Q: What does r2SCAN give for SrAu2F8 (#97)?
A: The ΔHf is -2.08 eV per atom.

Q: What does r²SCAN+U give for SrCaFe2O5 (#5)?
A: The E(lowest non-FM order) − E(FM) is -239 meV per magnetic atom.

Q: What does CHGNet 0.3.0 (machine-learned potential) give for ScAu2 (#139)?
A: The VRH shear modulus G is 10.36 GPa, the modulus of elasticity (Hill average) is 29.95 GPa, the elastic constant C11 is 88.50 GPa, the elastic constant C12 is 83.17 GPa, the elastic constant C13 is 88.38 GPa and the elastic constant C33 is 163.9 GPa.

Task: estimate the rSCAN result for wurtzite MgSe (#186).
Answer: V/N 26.3 Å³/atom

Task: estimate the r2SCAN result for BiTeO3F (P21).
Answer: high-frequency dielectric constant 4.51

Q: What does B3PW91 give for α-GeTe (at 2 GPa)?
A: The calculated minimum direct band gap is 1.280 eV.

Task: estimate the r2SCAN result for TiRu3C (#221).
Answer: V/N 12.8 Å³/atom

Task: estimate the r2SCAN result for KCoS2 (#14).
Answer: V/N 24.3 Å³/atom

Task: estimate the PBEsol result for FeB-type LaSi.
Answer: V/N 24.8 Å³/atom
When it is measured, the volume is 25.16 Å³/atom (diffraction).

Task: estimate the r2SCAN result for RbLuSn2O6 (#12).
Answer: mass density 6.21 g/cc, E_hull (compound itself excluded from the hull) 21 meV atom⁻¹ and E_coh 5.20 eV per atom

Q: What does r2SCAN give for AlGeF5 (P21)?
A: The ΔHf is -3.07 eV per atom.

Task: estimate the PBE result for cubic ReO3 (Pm-3m) (at 5 GPa).
Answer: mean density of states in a window of roughly ±0.2 eV centred on EF 0.211 states/eV per atom and mean Fermi velocity ⟨vF⟩ 8.922 10⁵ m/s

Task: estimate the r²SCAN+rVV10 result for Ag2ZnTiS4 (#82).
Answer: mass density 4.42 g/cc, E_hull (compound itself excluded from the hull) 43 meV atom⁻¹ and E_coh 3.96 eV per atom

Task: estimate the PBE result for B1 SrSe.
Answer: calculated minimum direct band gap 2.841 eV
In experiments on it, the smallest direct gap is 4.47 eV (NaCl structure, 2 K, at X).

Q: What does vdW-DF give for ordered Al0.25Ga0.75N (#215) (remark: doubtful)?
A: The hole conductivity effective mass (directional harmonic mean) is 0.461 m0.

Task: estimate the r²SCAN+rVV10 result for PdCl3 (#71).
Answer: mass density 4.10 g/cc, E_hull (compound itself excluded from the hull) 38 meV atom⁻¹ and E_coh 2.72 eV per atom

Q: What does r2SCAN give for SrAu2 (#227)?
A: The bulk modulus K is 71 GPa.

Task: estimate the PBEsol result for the (0 0 1) facet of monoclinic GaAlO3 (22.2 Å film).
Answer: conduction band minimum below the vacuum level 4.76 eV

Task: estimate the PBEsol result for Pb2MgSe2Te (#139).
Answer: hole conductivity effective mass (directional harmonic mean) 0.239 m0

Task: estimate the r²SCAN+rVV10 result for WMoO6 (Pc).
Answer: E_hull (compound itself excluded from the hull) 3 meV atom⁻¹ and E_coh 6.15 eV per atom

Task: estimate the r2SCAN result for SrZrN2 (P4/mmm) (remark: the magnetic order is undecided).
Answer: highest magnetic moment on any atom 0.34 μB, net magnetization 0.12 T, abs(P(EF)) 63 % and E(lowest non-FM order) − E(FM) 2 meV per magnetic atom

Q: What does PBE give for the (11-20) facet of LiPd (#187) (6.9 Å film) (remark: doubtful)?
A: The mean density of states in a window of roughly ±0.2 eV centred on EF is 0.385 states/eV per atom.

Task: estimate the LDA result for the (11-20) facet of NiAs-type NiBi (10.3 Å film).
Answer: calculated energy gap 0.00 eV
In the lab, bulk NiBi (B8_1, P63/mmc) shows a band gap of 0 eV (a metal, no gap).

Task: estimate the r2SCAN result for CaMgRhH6 (#216).
Answer: mass density 3.51 g/cc, E_hull (compound itself excluded from the hull) 64 meV atom⁻¹, E_coh 3.02 eV per atom and D(EF) 0.20 per eV per atom